Computed values

Ta4W (space group I4/m) by HSE06 -> calculated energy gap 0.00 eV
MoCr2Ge (space group Ama2), at 6 GPa by revTPSS -> calculated energy gap 0.00 eV
Ba$_2$CeTa$_2$N$_6$ (space group I4/mmm, no. 139) by r2SCAN -> calculated energy gap 1.13 eV
(001)-oriented BiGaO$_3$ surface (space group P2$_1$/c, no. 14), slab thickness = 11.3 Å by HISS+SOC -> calculated energy gap 4.41 eV
LuSc$_{22}$MoSe$_{24}$S$_{24}$ (space group P1, no. 1) by HSEsol -> calculated energy gap 1.75 eV
SbI$_2$Cl (space group Imm2, no. 44) by HSE06 -> calculated energy gap 2.29 eV
Y$_8$ON (space group C2, no. 5), (010)-plane biaxial strain: +3% by AM05 -> calculated energy gap 0.00 eV
TlCuUTe4 (space group P21/m) by r²SCAN+rVV10 -> calculated energy gap 0.00 eV
Pd$_4$SnBi (space group F-43m, no. 216) by r²SCAN+SOC -> calculated energy gap 0.00 eV
CuInTe$_2$ (copper indium ditelluride) (space group R3m, no. 160) by HSE06 -> calculated energy gap 0.00 eV [experiment: CuInTe2 (I-42d): band gap = 1.06 eV]
2H-CuAlO2 (space group P63/mmc) by HSE06 -> calculated energy gap 3.49 eV
CsNF$_6$ (space group R-3m, no. 166) by HSE06 -> calculated energy gap 4.54 eV
KCoAlCl$_6$ (space group C2, no. 5) by r²SCAN+U+rVV10 -> calculated energy gap 3.31 eV
K2CrO3 (space group C2/c) by HSE06 -> calculated energy gap 3.50 eV
double perovskite Ba$_2$UZnO$_6$ by HSE06 -> calculated energy gap 3.73 eV
TeO3 (space group R-3c) by HSE06 -> calculated energy gap 3.02 eV [experiment: band gap = 3.1 eV (reanalysis of a published diffuse reflectance spectrum)]